Calculated properties

[r2SCAN+rVV10] La4As2PSe (P2/m): states at the Fermi level = 0.26 per eV per atom
[DFT-r2SCAN] MgTa2Mn (P4/nmm): volume = 17.2 Å³ per atom
[DFT-r2SCAN] CdAl2Se4 (Fd-3m): electron density of states mass = 0.12 m_e, effective density of conduction states at 300 K = 1.1e+18 per cm³, distance to the next conduction band = 0.16 eV, hole mass = 0.64 m_e, hole density of states mass = 5.2 m_e, effective density of valence states at 300 K = 3e+20 per cm³
[DFT-r2SCAN] Sc2Au3 (I4/mmm): elastic constant (C11) = 154 GPa, elastic constant (C12) = 114 GPa, elastic constant (C13) = 95.7 GPa, elastic constant (C33) = 186 GPa, elastic constant (C44) = 49.1 GPa, elastic constant (C66) = 79.3 GPa
[r2SCAN+rVV10] Nb2MoS6 (C2/m): nearest neighbours (Nb–S) = 2.37 Å, nearest neighbours (Mo–S) = 2.46 Å
[DFT-r2SCAN] Ca5Pt2Sb (I4/mcm): nearest neighbours (Pt–Pt) = 2.72 Å, nearest neighbours (Ca–Pt) = 2.98 Å, nearest neighbours (Ca–Sb) = 3.34 Å
[r2SCAN+SOC] struvite-type KMgAsO4·6H2O: valence spin splitting = 2 meV, conduction spin splitting = 0.00 meV
[DFT-r2SCAN] Tl2Al3P3S3 (Pmm2): density = 4.298 g/cm³, mean distance to the nearest neighbour = 2.346 Å, lattice constant a = 3.936 Å, lattice constant b = 12.09 Å, lattice constant c = 5.511 Å, mean distance from the Tl site to its 4 nearest neighbours = 2.570 Å
[DFT-r2SCAN] La3Pd2Pt (Cmmm): mean Bader basin volume (La) = 21.8 Å³, mean Bader basin volume (Pd) = 26.7 Å³, mean Bader basin volume (Pt) = 29.0 Å³
[DFT-r2SCAN] YPt2GeSi (P4/nmm): absorption of a small sphere in water (400 to 700 nm) = 19 μm²/μm³, absorption of a small sphere in water (700 to 1350 nm) = 8.1 μm²/μm³
[DFT-r2SCAN] SrHf(AsO4)2 (C2/m): electron mass (along b) = 0.51 m_e, electron mass (along a) = 0.90 m_e, electron mass (normal to the ab plane) = 4.0 m_e
[r2SCAN+rVV10] RbInICl (R3m): electron effective mass = 0.39 electron masses
[r2SCAN+SOC] CaZn2MnF8 (I-4): spin magnetisation = 0.40 T
[DFT-r2SCAN] auric oxide (Fdd2): shear modulus = 45 GPa, Young's modulus = 119 GPa
[SOGGA11-X] InGa2As3 (C222_1): theoretical band gap = 2.35 eV
[rVV10] PtPdSe4 (C2/m), (100) plane strained biaxially by +1.5%: volume = 21.6 Å³ per atom
[SOGGA11-X] Sr4GeSn (R-3m): theoretical smallest direct gap = 2.197 eV
[DFT-HSE06] Sr4BiTe3 (Pm-3m): theoretical band gap = 0.00 eV
[r2SCAN+SOC] Ti6AuAs2 (P-62m): density of states within about 0.2 eV of the Fermi level = 0.648 states/eV per atom
[vdW-DF3-opt2] BaHgSe2 (Pmc2_1): theoretical band gap = 0.82 eV; vs measured: band gap 1.56 eV (optical diffuse reflectance spectroscopy)
[DFT-HSE06] CaMnGe2O7 (C2): theoretical least direct gap = 2.86 eV
[DFT (LDA)] Na2BeGeSb2 (P3m1): theoretical band gap = 0.54 eV
[DFT-r2SCAN] Y2Co2Al (Immm): plasma frequency = 3.43 eV, rms Fermi velocity = 4.65 ×10⁵ m/s, resistivity times mean free path = 21.0 ×10⁻¹⁶ Ω m², lowest plasma frequency = 2.76 eV, highest plasma frequency = 4.43 eV, resistivity times mean free path along best axis = 12.9 ×10⁻¹⁶ Ω m²
[r2SCAN+U] CoGeRuO6 (P-31c): resistivity times mean free path along worst axis = 38.7 ×10⁻¹⁶ Ω m², spin polarisation of current = -100 %